crystal & space group & system & experiment & functional & surface ionization potential (IP) [eV] \\
\hline
(011) orthorhombic Al$_{2}$BaSe$_{4}$ surface & Cccm, no. 66 & terminated by 2 Se over BaAl$_{2}$, from the bulk band edges & - & DFT-HSE06 & 6.69 \\
(110) zinc-blende manganese monotelluride surface & - & - & MnTe (P63mc): surface ionisation energy = 5 eV (film, UPS work function plus XPS valence-band maximum) & r²SCAN+rVV10 & 5.82 \\
grossite (monocalcium dialuminate) & - & (001) slab, terminated by 2 O over O, from the bulk band edges & - & DFT-HSE06 & 8.81 \\
trigonal Ca$_{2}$CdI$_{6}$ & P$\bar{3}$1m, no. 162 & ultrathin sheet, 2 layers & - & rVV10 & 6.66 \\
ceria (ceric oxide) & Fm$\bar{3}$m, no. 225 & (111) slab, 6.2 Å film & CeO2 (Fm-3m): surface ionisation energy = 7.55 eV (film, (111) face, photoelectron spectroscopy) & DFT-r2SCAN & 6.48 \\
(110) tetragonal Ag$_{2}$AlBS$_{4}$ surface & I$\bar{4}$, no. 82 & terminated by S over AgAl, from the bulk band edges & - & DFT-r2SCAN & 6.04 \\
(10$\bar{1}$) monoclinic BiNSr$_{2}$Zn surface & P2$_{1}$/m, no. 11 & terminated by Bi over Sr, from the bulk band edges & - & r²SCAN+rVV10 & 3.49 \\
Cu2InGaS4 & I-4 & (101) surface, ending in S over In, S and Ga, from the bulk band edges & - & DFT-HSE06 & 5.92 \\
Ba2Mn2As2O & C2/m & (20-1) surface, ending in As over Mn, from the bulk band edges & - & DFT-r2SCAN & 4.38 \\
Ge2AlTaO6 & R3 & sheet, 1 layer & - & DFT-HSE06 & 6.55 \\
(10$\bar{1}$) triclinic AlCu$_{4}$Ga$_{3}$Se$_{8}$ surface & P1, no. 1 & terminated by Cu$_{2}$GaAlSe$_{4}$ over Cu$_{2}$Ga$_{2}$Se$_{4}$, from the bulk band edges & - & DFT-r2SCAN & 5.15 \\
(001) tetragonal Ga$_{4}$GeSb$_{2}$Te surface & I$\bar{4}$2m, no. 121 & terminated by half a layer of Ga over GeTe, from the bulk band edges & - & r²SCAN+rVV10 & 4.56 \\
(20$\bar{1}$) monoclinic NbO$_{5}$Ta surface & Cc, no. 9 & terminated by half a layer of O over Nb and 2 O, from the bulk band edges & - & DFT-HSE06 & 9.79 \\
(100) tetragonal Ca$_{4}$GeSe$_{5}$ surface & I4, no. 79 & terminated by CaSe over CaSe and CaSe, from the bulk band edges & - & r²SCAN+rVV10 & 4.58 \\
(010) orthorhombic Al$_{2}$As$_{2}$GaSb surface & Imm2, no. 44 & 12.4 Å film & - & r²SCAN+D3(BJ)-ATM & 4.92 \\
(100) half-Heusler PdSbSc surface & F$\bar{4}$3m, no. 216 & terminated by Pd over ScSb, from the bulk band edges & - & DFT-HSE06 & 3.68 \\